Computed values

crystal, space group, case, experiment, method, remark, result
Ca2ScSbO6, P21/c, "Sb vacancy, in the growth that favours it most", -, r²SCAN with HSE06 band edges, further charges may be stable, formation energy E_f of the defect with charge +3 for a Fermi level at the top of the valence band 2.29 eV; formation energy E_f of the defect with charge +2 for a Fermi level at the top of the valence band 4.30 eV; formation energy E_f of the defect with charge +1 for a Fermi level at the top of the valence band 6.31 eV; formation energy E_f of the defect with charge 0 for a Fermi level at the top of the valence band 8.23 eV; formation energy E_f of the defect with charge -1 for a Fermi level at the top of the valence band 9.92 eV; formation energy E_f of the defect with charge -2 for a Fermi level at the top of the valence band 12.52 eV
aluminum arsenate (AlAsO4), Cmmm, -, "AlAsO4 (P3121): volume = 13.61 Å³/atom (173 K, diffraction)", PET-OMat-S+D3(BJ) (machine-learned potential), -, V/N 9.2 Å³ per atom
BaCoS2O8, C2/m, -, -, HSE06, -, max. atomic spin moment m_s 2.766 Bohr magnetons; median optical transition energy 16.01 eV
zirconium (Zr), P6_3/mmc, -, Zr (Im-3m): volume = 23.72 Å³/atom (diffraction), r²SCAN, -, V/N 23.5 Å³ per atom
Mg7In, Fm-3m, -, -, AM05, -, V/N 22.6 Å³ per atom
LaIrAuGa2, P4/nmm, -, -, r²SCAN, elastically unstable, C11 149 GPa; C12 93.7 GPa; C13 108 GPa; C33 166 GPa; C44 34.1 GPa; C66 -1.1 GPa
CoPdSi, P-62m, (11-21)-oriented surface, -, r²SCAN, -, specific surface energy 1.57 J/m²
ordered Hf0.5Ti0.5N, P-3m1, "(10-10)-oriented surface, slab thickness = 6.2 Å", -, r²SCAN, -, calculated E_gap 0.00 eV